Simulation summary

BaZnBiAs [I4/mmm]
functional: r2SCAN+rVV10
NN Zn–As separation: 2.61 Å
minimum Bi–Bi interatomic distance: 3.12 Å
NN Ba–As separation: 3.45 Å

amorphous B80C20 at 1.972 g/cm³
functional: r2SCAN+rVV10
remark: a learned potential made the glass; this method failed its lab check; its conductivities tend to be low
k_AF (T = 600 K): 1.79 W/(m·K)

Na5TlF8 [Immm], (001)-oriented surface
functional: band alignment in G0W0 (on r2SCAN's bands)
E_vac − E_VBM at the G0W0 level: 10.02 eV
E_vac − E_CBM (G_0W_0): 2.20 eV

CaPbBi2O6 [R3]
functional: r2SCAN
density-of-states mass of conduction electrons: 20 m₀
effective density of states for electrons at T = 300 K: 2.2e+21 cm^-3
energy offset of the second conduction band from the first: 1.33 eV
hole eff. mass: 11 m₀
effective hole mass for density of states calculations: 13 m₀
effective DOS N_v (T = 300 K): 1.1e+21 cm^-3

carbon diselenide [Pbcn], under 6 GPa
functional: HISS
conduction-band effective mass: 0.55 m₀

Ni(SO4)2 [C2/m]
functional: r2SCAN+U+rVV10 and PBEsol+U
ω_LO,max: 1287 cm^-1

RbHg(OCN)3 [Pnma]
functional: r2SCAN
conduction-band effective mass: 3.80 m₀

LiErSe2 [R-3m]
functional: r2SCAN
m* of holes parallel to the (001) plane: 1.7 m₀
hole effective mass along the c axis: 0.37 m₀

lithium trihydrogen selenite [Pc]
functional: HSE06
theoretical band-gap energy: 6.01 eV
expt.: optical gap = 4.9 eV (single crystal, 293 K, optical absorption edge)

Y2CBr2 [R-3m]
functional: r2SCAN+rVV10
NN Y–C separation: 2.54 Å
NN Y–Br separation: 2.89 Å

spinel zinc gallate, [110] axis strained by +3%, remaining dimensions unchanged
functional: HSE06
theoretical lowest direct band-gap energy E_dir: 4.227 eV
strain energy: 9.281 meV/atom
tension-positive uniaxial stress: 9.338 GPa

BaCaMgP2 [Cmc21], p-type conduction
functional: r2SCAN + SOC
remark: The undoped crystal's own electrons and holes change the coefficient by 10 μV/K or more up to 10¹⁸ per cm³ at 900 K, and the second set's often at heavier doping and lower temperature too. Those values hang on the gap, and on giving electrons and holes the same relaxation time. r2SCAN usually makes a gap too narrow. HSE06 gives these bands a gap of 1.38 eV
absolute Seebeck coefficient S(T = 300 K) at doping level N = 1e+18 cm⁻³: 445 μV K⁻¹
absolute Seebeck coefficient S(T = 300 K) at doping level N = 1e+19 cm⁻³: 254 μV K⁻¹
absolute Seebeck coefficient S(T = 300 K) at doping level N = 1e+20 cm⁻³: 105 μV K⁻¹
absolute Seebeck coefficient S(T = 300 K) at doping level N = 1e+21 cm⁻³: 30 μV K⁻¹

Ba2AuAs [Fm-3m]
functional: HSE06
ΔH_f: -1.05 eV/atom

NaCeTi2O6 [Pmn21]
functional: r2SCAN+U
density-of-states mass of conduction electrons: 1.4 m₀
effective density of states for electrons at T = 300 K: 3.9e+19 cm^-3
separation between the lowest conduction band and the next one of the same spin: 0.02 eV
effective hole mass for density of states calculations: 34 m₀
effective DOS N_v (T = 300 K): 5e+21 cm^-3
spacing between the uppermost valence band and the next one of like spin: 2.04 eV

diamond-cubic silicon, diffusion of the N(Si)-v(Si) complex, singly negative, unpaired electrons: 2
functional: HSE06
ΔE_m for 3D migration: 3.07 eV
highest transition state energy for dopant hopping: 3.07 eV

Bi3O2(PO4)2 [P-1]
functional: r2SCAN
elastic constant C24: -1.8 GPa
elastic constant C25: -1.6 GPa
elastic constant C26: 7.6 GPa
elastic constant C34: -1.8 GPa
elastic constant C35: -15.8 GPa
elastic constant C36: 1.6 GPa

AgGe2Te4 [P-42m]
functional: r2SCAN+rVV10
V_zz at the Ag nucleus: -0.59 ×10²¹ V/m²
asymmetry parameter η of the Ag EFG tensor: 0.00
V_zz at the Ge nucleus: 0.75 ×10²¹ V/m²
asymmetry parameter η of the Ge EFG tensor: 0.93
magnitude of the Ge quadrupole coupling constant: 3.54 MHz
frequency of the uppermost Ge NQR line: 0.546 MHz

Cs2Cr4O13 [P21/c]
functional: r2SCAN
volume: 18.1 A^3/atom
expt.: volume = 18.00 Å³/atom (293 K, diffraction)

Ba5Si2Te [I4/mcm]
functional: r2SCAN
remark: metallic, and in good metals electrons carry most of the heat
Pugh's ductility index (B/G): 1.86
P-wave velocity V_P: 3.02 km s⁻¹
sound velocity v_T (shear mode): 1.69 km s⁻¹
average sound velocity: 1.88 km s⁻¹
θ_Debye: 166 K
minimum lattice thermal conductivity: 0.31 W/(m·K)

TlYPuCl6 [P-31c]
functional: r2SCAN+U
opposite-spin valence band edge below the VBM: 3.95 eV
opposite-spin CBM relative to the overall CBM: 0.11 eV

CaAgGa6 [P4/mmm]
functional: r2SCAN
⟨V_Bader⟩(Ca): 15.3 Å^3
⟨V_Bader⟩(Ag): 19.9 Å^3
⟨V_Bader⟩(Ga): 20.4 Å^3

corundum (alumina), vacancy–Cl defect pair (v(O)–Cl(O))
functional: r2SCAN
remark: the host may rearrange around Cl_O–v_O(-1); the host may rearrange around Cl_O–v_O(-2); a lower state of Cl_O–v_O(-2) may be missing
trap level E_t − E_v (-/2-): 7.15 eV

K3CeF8 [Pm-3m]
functional: r2SCAN
⟨V_Bader⟩(K): 18.7 Å^3
⟨V_Bader⟩(Ce): 14.8 Å^3
⟨V_Bader⟩(F): 16.1 Å^3

LaZrNi2Ge2 [P-3m1], (0001)-oriented surface, terminated by Ge over Ni
functional: r2SCAN
electron work function: 4.96 eV

Ag5HgCl12 [P-1]
functional: r2SCAN+rVV10 shifted to the HSE06 gap
theoretical energy difference ΔE (absorption onset minus band gap): 0.02 eV
direct absorption onset at α = 10 μm⁻¹: 1.64 eV
optical absorption coefficient for vertical transitions at a wavelength of 589 nm: 9.4 per μm
η_max of an ideal 0.5 μm thick solar cell (direct transitions only): 31.9 %

NaCuCdS2 [P3m1]
functional: HSE06
theoretical band-gap energy: 1.23 eV

Pnma YCuS2(100) deposited on Pna21 ZnCl2(010)
functional: r2SCAN+rVV10 with HSE06 band edges
hole barrier from the film into the substrate: 1.98 eV
electron barrier from the substrate into the film: -0.93 eV

Ti3VRh12 [P4/mmm]
functional: r2SCAN
remark: metallic, and in good metals electrons carry most of the heat
Pugh's ductility index (B/G): 1.75
P-wave velocity V_P: 6.52 km s⁻¹
sound velocity v_T (shear mode): 3.71 km s⁻¹
average sound velocity: 4.13 km s⁻¹
θ_Debye: 512 K
minimum lattice thermal conductivity: 1.3 W/(m·K)

ZnGeAsP [Cc], antisite Ge on the Zn sublattice (Ge(Zn))
functional: r2SCAN with HSE06 band edges
remark: further charges may be stable
zero-phonon line energy E_ZPL for capture of a hole by the defect with charge +1: 0.92 eV
Franck–Condon shift for hole capture at charge +1: 0.16 eV
mean phonon energy E_ph for capture of a hole by the +1 charge state: 28 meV
lower bound on the Huang–Rhys factor S for hole capture in charge state +1: 5.7
classical barrier height E_b for nonradiative h⁺ capture at q = +1: 0.93 eV
PL peak position for radiative hole capture by the +1 charge state: 0.77 eV

ordered PbSe0.25S0.75 [R-3m]
functional: HSE06
theoretical band-gap energy: 0.78 eV

NaC2O3N2H3 [P21/m]
functional: r2SCAN
bulk modulus B: 32 GPa

amorphous Ga27Ge16Te41Se16
functional: r2SCAN with HSE06's shift
remark: a learned potential made the glass
n at 1550 nm: 3.360